orthorhombic Ce2Co3Ge5 (Ibam) by r2SCAN => calculated VBM–CBM gap 0.00 eV
LiGe2N3 (Cmc21), (010) surface, ending in LiGe2N2 over N by r2SCAN => calculated energy gap at the surface 2.77 eV
tetragonal HfZr2Sn (P4/mmm) by r2SCAN => density of states at the Fermi level 0.89 per eV per atom
tetragonal La2PdCu3P4 (P-4m2) by r2SCAN => average Bader volume of La 20.2 Å^3, average Bader volume of Pd 17.5 Å^3, average Bader volume of Cu 12.4 Å^3, average Bader volume of P 18.9 Å^3
Cs2Rb3Br5 (C2/m), Ba on Cs's site, in the growth that favours it most by r²SCAN+rVV10 with HSE06 band edges => defect formation energy at mid-gap -1.93 eV
La2CdAs2P2 (P-1) by r2SCAN => magnetization M 0.00 μ_B/atom
tetragonal Mo4Rh5Zn (P4/mmm) by r2SCAN => shear modulus 138 GPa, Young's modulus of elasticity 353 GPa, Poisson coefficient 0.28, volumetric mass density 11.2 g/cc, bulk modulus 265 GPa, universal anisotropy factor AU 0.60
rhombohedral Zr6SiBr12 (R-3), (21-31) facet by r²SCAN+rVV10 => γ_surf 0.29 J/m2
ThCuPO (P4/nmm) by r2SCAN => intensity reflection coefficient at 450 nm 43 %, intensity reflection coefficient at 550 nm 41 %, intensity reflection coefficient at 633 nm 43 %, intensity reflection coefficient at 650 nm 42 %
monoclinic BaAgScSe3 (P2_1/m), K_{Ba} defect, optimal growth conditions for forming the defect by r²SCAN+rVV10 with HSE06 band edges => formation energy in the 0 charge state with the Fermi level at the valence band maximum 0.43 eV, formation energy in the -1 charge state with the Fermi level at the valence band maximum 0.46 eV
orthorhombic Mg2TiIr3 (Cmmm), 193Ir Mössbauer spectrum by r2SCAN => average isomer shift relative to Ir metal 0.36 mm/s
orthorhombic WO3 (Pbcn) by r2SCAN (remark: doubtful) => CBM effective mass 0.40 m0 [measured: WO3 (P21/c): electron mass 0.9 m_e (298 K, approximate value)]
orthorhombic Cu2CdIn2Se5 (C222_1) by HSE06 => calculated VBM–CBM gap 0.82 eV
zinc-blende BeS (F-43m) by r2SCAN => mean atomic volume 14.4 Å³/atom
MgZnSe2 (R3m), interstitial Se by HSE06 => (2+/+) defect level above the top of the valence band 0.23 eV, (2+/+) defect level below the bottom of the conduction band 2.54 eV, (+/0) defect level above the top of the valence band 0.47 eV, (+/0) defect level below the bottom of the conduction band 2.30 eV
monoclinic Ba8Fe3N8 (C2/m) by r2SCAN => N_5d(EF) of Ba in states/(eV·Ba atom) 0.20, N_3d(EF) of Fe in states/(eV·Fe atom) 0.24, N_2p(EF) of N in states/(eV·N atom) 0.070
D019 WIr3 (P63/mmc) by optB88-vdW => mean atomic volume 14.8 Å³/atom [measured: volume 14.35 Å³/atom (diffraction)]
monoclinic KMnP4O12 (C2/m) by r²SCAN+U => band-gap shift per unit pressure 50.4 meV/GPa, calculated ∂Eg/∂(ln V) -2.21 eV, calculated dE_g^dir/d ln V -2.22 eV, logarithmic volume derivative of the magnetic moment 0.06, bulk modulus 43.8 GPa
tetragonal Sc3HfPt12 (P4/mmm) by r2SCAN => unit-cell parameter a 3.988 Å, unit-cell edge length c 15.95 Å
SbO2 (Pna21), electrons by HSE06 + SOC => thermoelectric power (TEP) at 900 K with doping of 1e+18 per cubic centimetre -652 μV/K, thermoelectric power (TEP) at 900 K with doping of 1e+19 per cubic centimetre -454 μV/K, thermoelectric power (TEP) at 900 K with doping of 1e+20 per cubic centimetre -258 μV/K, thermoelectric power (TEP) at 900 K with doping of 1e+21 per cubic centimetre -87 μV/K
Ra2MnPuO6 (Fm-3m) by r²SCAN+U => average Bader volume of Ra 24.2 Å^3, average Bader volume of Mn 7.1 Å^3, average Bader volume of Pu 15.2 Å^3, average Bader volume of O 12.7 Å^3
rhombohedral RbNaLiSb (R3m) by HSE06 => calculated VBM–CBM gap 0.68 eV
tetragonal La5Al2Ge (I4/mcm) by r2SCAN => single-crystal elastic constant C11 86.8 GPa, single-crystal elastic constant C12 22.1 GPa, single-crystal elastic constant C13 36.4 GPa, single-crystal elastic constant C33 56.1 GPa, single-crystal elastic constant C44 26.2 GPa, single-crystal elastic constant C66 28.0 GPa
cubic ZnAl2Se4 (Fd-3m) by r2SCAN => formation enthalpy -0.95 eV per atom